Computed values

ordered Cs₀.₅Li₀.₅NH₂SO₃ (P-1) / r²SCAN / static dielectric constant κ 5.0
AgH₂Cl₄ (P-1) / r²SCAN+rVV10 / Curie–Weiss θ 19 K
ZnS (F-43m), Ni migration by the interstitial mechanism, zinc-blende, charge +1, unpaired electrons: 1 / r²SCAN (remark: The lowest form's or the saddle's largest moves, in the smaller cell and then in HSE06, add up to over 0.8 Å, so HSE06's value is less sure) / migration barrier for 3D diffusion 0.28 eV
Ca₃K₂Si₃O₁₀ (C2/c) / r²SCAN / energy separation ΔE to the next valence band 0.00 eV
clinopyroxene magnesium metagermanate / r²SCAN / static dielectric constant κ 8.1; vs lab value: MgGeO3 (Pbca): static permittivity 6.8 (polycrystal, microwave dielectric measurement)
VPr₂SbO₈ (I-4m2) / HSE06 (remark: 4f levels left out) / calculated energy band gap 5.07 eV
Ra4GdMn3O12 (R-3m) / r²SCAN+U / μ0M 0.60 T / Fermi-level spin polarization 93 %
yttrium chromate(VI) (Fddd) / r²SCAN / band-gap shift per unit pressure 1.5 meV/GPa / calculated band-gap deformation potential dE_g/d ln V -0.11 eV / calculated volume deformation potential of the minimum direct band gap -0.11 eV / incompressibility K 72.8 GPa